First-principles data

We ran DFT-r2SCAN on LaPd2Ge2 in I4/mmm (remark: metallic, and in good metals electrons carry most of the heat) and found that its electronic thermal conductivity LσT at 300 K (Wiedemann–Franz) is 26 W/mK, its K/μ is 2.66, its longitudinal speed of sound is 4.49 km s⁻¹, its transverse speed of sound is 2.24 km s⁻¹, its mean sound velocity vm is 2.52 km s⁻¹, its Debye temperature (ΘD) is 279 K and its minimal lattice thermal conductivity (k_min) is 0.69 W/mK. As measured, it has a Debye temperature of 291 K (ThCr2Si2-type, calorimetric, thermal relaxation calorimetry).
We ran DFT-r2SCAN on α′-Ag3In in Pm-3m (at 300 K) (remark: metallic, and in good metals electrons carry most of the heat; the lattice part leaves out scattering by electrons, so may be too high) and found that its electronic thermal conductivity LσT at 300 K (Wiedemann–Franz) is 130 W/mK, its phononic part of the thermal conductivity is 1.9 W/mK, its κL (isotopically pure) is 1.9 W/mK, its lattice thermal conductivity κL for 100 nm grains is 1.7 W/mK, its phonon thermal diffusivity is 0.86 mm²/s, its isochoric heat capacity Cv is 2.22 MJ/(m³ K) and its anharmonic phonon line width in % of frequency (heat-capacity-weighted average) is 6.0.
We ran DFT-r2SCAN on hexagonal Hf₄InGeN₂ in P-6m2 (remark: metallic, and in good metals electrons carry most of the heat) and found that its electronic thermal conductivity LσT at 300 K (Wiedemann–Franz) is 22 W/mK, its K/μ is 1.84, its longitudinal speed of sound is 4.87 km s⁻¹, its transverse speed of sound is 2.73 km s⁻¹, its mean sound velocity vm is 3.04 km s⁻¹, its Debye temperature (ΘD) is 360 K and its minimal lattice thermal conductivity (k_min) is 0.91 W/mK.
When tetragonal AgAu₅Al in P4/mmm is calculated with DFT-r2SCAN (remark: metallic, and in good metals electrons carry most of the heat), the electronic thermal conductivity LσT at 300 K (Wiedemann–Franz) is 97 W/mK, the K/μ is 5.57, the longitudinal speed of sound is 3.28 km s⁻¹, the transverse speed of sound is 1.25 km s⁻¹, the mean sound velocity vm is 1.42 km s⁻¹, the Debye temperature (ΘD) is 161 K and the minimal lattice thermal conductivity (k_min) is 0.47 W/mK.
We ran DFT-r2SCAN on rhombohedral Y₂PS in R-3m (remark: metallic, and in good metals electrons carry most of the heat) and found that its electronic thermal conductivity LσT at 300 K (Wiedemann–Franz) is 49 W/mK, its K/μ is 1.48, its longitudinal speed of sound is 6.23 km s⁻¹, its transverse speed of sound is 3.71 km s⁻¹, its mean sound velocity vm is 4.11 km s⁻¹, its Debye temperature (ΘD) is 436 K and its minimal lattice thermal conductivity (k_min) is 0.96 W/mK.
When monoclinic Sc₆SiS₅ in C2/m is calculated with DFT-r2SCAN (remark: metallic, and in good metals electrons carry most of the heat), the electronic thermal conductivity LσT at 300 K (Wiedemann–Franz) is 31 W/mK, the K/μ is 1.58, the longitudinal speed of sound is 7.20 km s⁻¹, the transverse speed of sound is 4.22 km s⁻¹, the mean sound velocity vm is 4.68 km s⁻¹, the Debye temperature (ΘD) is 529 K and the minimal lattice thermal conductivity (k_min) is 1.3 W/mK.
We ran DFT-r2SCAN on cubic CuBe₂ in Fd-3m (remark: metallic, and in good metals electrons carry most of the heat) and found that its electronic thermal conductivity LσT at 300 K (Wiedemann–Franz) is 150 W/mK, its K/μ is 1.03, its longitudinal speed of sound is 8.08 km s⁻¹, its transverse speed of sound is 5.25 km s⁻¹, its mean sound velocity vm is 5.76 km s⁻¹, its Debye temperature (ΘD) is 829 K and its minimal lattice thermal conductivity (k_min) is 2.4 W/mK.
When PdCuZnAl in P4mm is calculated with DFT-r2SCAN (remark: metallic, and in good metals electrons carry most of the heat), the electronic thermal conductivity LσT at 300 K (Wiedemann–Franz) is 110 W/mK, the K/μ is 3.01, the longitudinal speed of sound is 5.13 km s⁻¹, the transverse speed of sound is 2.46 km s⁻¹, the mean sound velocity vm is 2.76 km s⁻¹, the Debye temperature (ΘD) is 347 K and the minimal lattice thermal conductivity (k_min) is 0.99 W/mK.
We ran DFT-r2SCAN on Sc3ZnO in Pm-3m (remark: metallic, and in good metals electrons carry most of the heat) and found that its electronic thermal conductivity LσT at 300 K (Wiedemann–Franz) is 31 W/mK, its K/μ is 1.31, its longitudinal speed of sound is 7.09 km s⁻¹, its transverse speed of sound is 4.36 km s⁻¹, its mean sound velocity vm is 4.81 km s⁻¹, its Debye temperature (ΘD) is 564 K and its minimal lattice thermal conductivity (k_min) is 1.4 W/mK.
We ran DFT-r2SCAN on tetragonal CoIn₃ in P4₂/mnm (remark: metallic, and in good metals electrons carry most of the heat) and found that its electronic thermal conductivity LσT at 300 K (Wiedemann–Franz) is 17 W/mK, its K/μ is 1.74, its longitudinal speed of sound is 4.24 km s⁻¹, its transverse speed of sound is 2.42 km s⁻¹, its mean sound velocity vm is 2.69 km s⁻¹, its Debye temperature (ΘD) is 293 K and its minimal lattice thermal conductivity (k_min) is 0.68 W/mK.
When cubic Y₂CuAu in Fm-3m is calculated with DFT-r2SCAN (remark: metallic, and in good metals electrons carry most of the heat), the κe at 300 K (Wiedemann–Franz, PBEsol) is 26 W/mK, the K/μ is 2.43, the longitudinal speed of sound is 4.01 km s⁻¹, the transverse speed of sound is 2.07 km s⁻¹, the mean sound velocity vm is 2.32 km s⁻¹, the Debye temperature (ΘD) is 246 K and the minimal lattice thermal conductivity (k_min) is 0.58 W/mK.
We ran DFT-r2SCAN on tetragonal ordered CuGa₀.₅Al₁.₅ in P-4m2 (remark: metallic, and in good metals electrons carry most of the heat) and found that its electronic thermal conductivity LσT at 300 K (Wiedemann–Franz) is 150 W/mK, its K/μ is 1.82, its longitudinal speed of sound is 6.10 km s⁻¹, its transverse speed of sound is 3.43 km s⁻¹, its mean sound velocity vm is 3.82 km s⁻¹, its Debye temperature (ΘD) is 454 K and its minimal lattice thermal conductivity (k_min) is 1.2 W/mK.
We ran DFT-r2SCAN on Y3Al in Pm-3m (remark: metallic, and in good metals electrons carry most of the heat) and found that its electronic thermal conductivity LσT at 300 K (Wiedemann–Franz) is 12 W/mK, its K/μ is 1.51, its longitudinal speed of sound is 4.56 km s⁻¹, its transverse speed of sound is 2.71 km s⁻¹, its mean sound velocity vm is 3.00 km s⁻¹, its Debye temperature (ΘD) is 295 K and its minimal lattice thermal conductivity (k_min) is 0.61 W/mK.
We ran DFT-r2SCAN on VW2B2 in P4/mbm (remark: metallic, and in good metals electrons carry most of the heat) and found that its electronic thermal conductivity LσT at 300 K (Wiedemann–Franz) is 39 W/mK, its K/μ is 1.46, its longitudinal speed of sound is 6.87 km s⁻¹, its transverse speed of sound is 4.11 km s⁻¹, its mean sound velocity vm is 4.55 km s⁻¹, its Debye temperature (ΘD) is 612 K and its minimal lattice thermal conductivity (k_min) is 1.7 W/mK.
When orthorhombic LaYRhPt in Amm2 is calculated with DFT-r2SCAN (remark: metallic, and in good metals electrons carry most of the heat), the electronic thermal conductivity LσT at 300 K (Wiedemann–Franz) is 35 W/mK, the K/μ is 3.51, the longitudinal speed of sound is 3.71 km s⁻¹, the transverse speed of sound is 1.69 km s⁻¹, the mean sound velocity vm is 1.90 km s⁻¹, the Debye temperature (ΘD) is 199 K and the minimal lattice thermal conductivity (k_min) is 0.49 W/mK.
When hexagonal Mo₂Ga₂C in P6₃/mmc is calculated with DFT-r2SCAN (remark: metallic, and in good metals electrons carry most of the heat), the electronic thermal conductivity LσT at 300 K (Wiedemann–Franz) is 27 W/mK, the K/μ is 1.77, the longitudinal speed of sound is 6.08 km s⁻¹, the transverse speed of sound is 3.45 km s⁻¹, the mean sound velocity vm is 3.84 km s⁻¹, the Debye temperature (ΘD) is 469 K and the minimal lattice thermal conductivity (k_min) is 1.2 W/mK.